| Compound | Space group | Case | Theory | Remark | Result | measured |
|---|---|---|---|---|---|---|
| In2Ga2N3Sb | R3m | at 4 GPa | hybrid DFT (HSE06) | - | computed electronic band gap 0.0 eV | - |
| cubic K2S | Fm-3m, No. 225 | electron transport | r2SCAN+SOC | - | absolute Seebeck coefficient S(T = 600 K) at doping level N = 1e+18 cm⁻³ -458 μV K⁻¹; absolute Seebeck coefficient S(T = 600 K) at doping level N = 1e+19 cm⁻³ -264 μV K⁻¹; absolute Seebeck coefficient S(T = 600 K) at doping level N = 1e+20 cm⁻³ -100 μV K⁻¹ | - |
| orthorhombic Rb2LiLuSb2 | Ibam, No. 72 | - | r2SCAN+rVV10 | - | EFG V_zz (Rb) -0.86 ×10²¹ V/m²; asymmetry parameter of the electric field gradient at Rb 0.47; size of the Rb NMR quadrupolar coupling C_Q 2.79 MHz; position of the highest-frequency peak in the rubidium NQR spectrum 1.44 MHz; EFG V_zz (Li) 0.066 ×10²¹ V/m²; asymmetry parameter of the electric field gradient at Li 0.66 | - |
| CuSnF6 | C2/c | - | DFT (r2SCAN) | - | bulk-to-shear modulus ratio 1.58; compressional wave velocity 3.98 km s⁻¹; sound velocity v_T (shear mode) 2.33 km s⁻¹; average sound velocity 2.59 km s⁻¹; T_D 329 K; minimum lattice thermal conductivity 0.88 W/m-K | - |
| rhombohedral B6As | R-3m, No. 166 | O dopant on an As site (O_As) | r2SCAN with HSE06 band edges | - | 0–0 transition energy for hole capture starting from charge state -1 2.31 eV; Franck-Condon shift d_FC for capture of a hole by a center of charge -1 0.32 eV; ⟨ħω⟩ (h⁺ capture, initial q = -1) 56 meV; lower bound on the HR factor for hole capture at charge -1 5.8; classical nonradiative hole-trapping barrier (defect charge -1 before capture) 3.06 eV; emission peak energy for radiative hole capture in charge state -1 1.99 eV | - |
| TiGa3/β-Ga2O3(001) | - | - | DFT (r2SCAN) | - | interfacial energy σ 0.68 J/m² | - |
| monoclinic HfSn2Se6 | C2/m, No. 12 | - | PET-OMat-S (machine-learned potential) | doubtful: it includes the strain energy of another functional's geometry | formation energy per atom -0.6 eV per atom | - |
| B2 NiAl | Pm-3m, No. 221 | - | r2SCAN-L | - | formation energy per atom -0.6 eV per atom | formation enthalpy -28.3 kcal/mol (CsCl type, 298 K) |
| MgCu2Zn10 | Fmmm | - | DFT (r2SCAN) | - | spectral width of the hyperbolic regime 0.00 eV; average interband dielectric loss factor ε″ over the 800–2500 nm band 72 | - |
| Ba2IrBiO6 | P-1 | - | SevenNet-l3i5 (machine-learned potential) | - | average volume per atom 16 A^3/atom | - |
| gamma-MgH2 | Pbcn | started as Pbcn | DFT (r2SCAN) | - | average volume per atom 10 A^3/atom | MgH2 (P42/mnm): volume 10.27 Å³/atom (diffraction) |
| monoclinic Sr2SnPbO6 | Cm, No. 8 | - | hybrid DFT (HSE06) | - | formation energy per atom -1.9 eV per atom | - |
| orthorhombic Ba2GeN2 | Cmce, No. 64 | - | DFT (r2SCAN) | - | DOS-weighted average phonon frequency ω_av 210 cm⁻¹; Debye temperature Θ_D based on the mean phonon frequency ⟨ω⟩ 403 K; largest gap in the phonon spectrum 132 cm⁻¹; energy of zero-point lattice vibrations 39.1 meV per atom; specific heat at constant volume at 298 K 0.295 kJ/(kg K) | - |
| I4/mcm CuAl2(110)/Pm-3n Nb3Au(111) interface | - | - | r2SCAN+rVV10 | - | work of separation per unit area 3.93 J/m²; shortest nearest-neighbour distance across the interface 2.51 Å; work function of CuAl2 minus that of Nb3Au 0.51 eV | - |
| rhombohedral PdCrO2 | R-3m, No. 166 | - | HSE06+D3 | - | elastic constant C33 612 GPa; elastic constant C44 51.3 GPa; elastic constant C66 86.8 GPa | - |
| trigonal Y3As2Bi | P-3m1, No. 164 | -0.8% biaxial strain parallel to (0001) | PET-OMat-S (machine-learned potential) | without LO-TO splitting | highest-frequency Γ mode without LO–TO splitting 190 cm⁻¹ | - |
| CdSnWO6 | P42nm | - | DFT (r2SCAN) | - | m_e* 0.82 m₀ | - |
| tetragonal WRh3Ga2 | P4/mmm, No. 123 | - | DFT (r2SCAN) | - | C_abs/V of a small sphere in water (400–700 nm) 12 μm²/μm³; C_abs/V of a small sphere in water (700–1350 nm) 4.0 μm²/μm³ | - |
| hexagonal LaCu2 | P6/mmm, No. 191 | - | revPBE | - | formation energy per atom -0.2 eV per atom | - |
| tetragonal SrAgIn5 | P4/mmm, No. 123 | - | DFT (r2SCAN) | - | unscreened free-carrier plasma energy ħω_p 6.17 eV; minimum Drude plasma frequency over polarization directions 5.29 eV; lowest-energy plasmon 11.29 eV; negative of the ratio of the real to the imaginary part of the permittivity at 633 nm 1.1; solar-weighted absorptance of an optically thick sample 23 %; visible light transmission (VLT) through a 10 nm film 22 % | - |
| hexagonal LaCl3 | - | - | DFT-PBEsol | - | incompressibility 36 GPa | bulk modulus 30.1 GPa |
| monoclinic In8Ga2Bi | C2/m, No. 12 | - | DFT (r2SCAN) | - | product of resistivity and electron mean free path along the least favourable axis 12.7 ×10⁻¹⁶ Ω m² | - |
| rhombohedral Ca2AuP | R3m, No. 160 | - | DFT (LDA) | doubtful: it includes the strain energy of another functional's geometry | formation energy per atom -0.8 eV per atom | - |
| orthorhombic SiSe | Pnma, No. 62 | - | AFQMC on cohesion (with the RPA's size correction) | - | cohesive energy from auxiliary-field quantum Monte Carlo 3.687 eV per atom; fraction of the cohesive energy due to electron correlation 55 % | - |
| tetragonal CuCd2GaTe4 | I-42m, No. 121 | holes in the valence band | HSE06+SOC | - | absolute Seebeck coefficient S(T = 300 K) at doping level N = 1e+18 cm⁻³ 417 μV K⁻¹; absolute Seebeck coefficient S(T = 300 K) at doping level N = 1e+19 cm⁻³ 241 μV K⁻¹; absolute Seebeck coefficient S(T = 300 K) at doping level N = 1e+20 cm⁻³ 102 μV K⁻¹; absolute Seebeck coefficient S(T = 300 K) at doping level N = 1e+21 cm⁻³ 28 μV K⁻¹ | - |
| Nb19Ge5 | P-3 | (12-32) surface | DFT (r2SCAN) | - | surface formation energy 2.2 J/m² | - |
| Y4SnGeN2 | P-6m2 | - | DFT (r2SCAN) | - | product of resistivity and electron mean free path along the least favourable axis 159 ×10⁻¹⁶ Ω m² | - |
| monoclinic HgZn2Se3 | Cc, No. 9 | - | G0W0 from r2SCAN (with r2SCAN's spin-orbit coupling added) | - | computed spin-orbit-corrected G0W0 minimum direct gap 1.41 eV; computed difference between the direct and fundamental band gaps (G0W0+SOC) 0.00 eV | - |
| Ni3Rh | Pm-3m | - | PET-OMat-S (machine-learned potential) | - | frequency of the lowest Γ-point optical mode (negative values denote imaginary frequencies) 170.4 cm⁻¹ | - |
| tetragonal ScIr4Al3 | P4/mmm, No. 123 | - | DFT (r2SCAN) | - | Sc 3d projected DOS at the Fermi level (states/eV per Sc atom) 0.12; Ir 5d projected DOS at the Fermi level (states/eV per Ir atom) 0.25; Al 3p projected DOS at the Fermi level (states/eV per Al atom) 0.055 | - |
| Co6Ga5Ge | Cmmm | no spin | DFT (r2SCAN) | - | mean density of states in a window of roughly ±0.4 eV centred on E_F 0.688 states/eV per atom | - |
| orthorhombic BaMnF4(010) surface | Cmc2_1, No. 36 | terminated by F over F and Ba, from the bulk band edges | hybrid DFT (HSE06) | - | surface ionization energy 6.5 eV | - |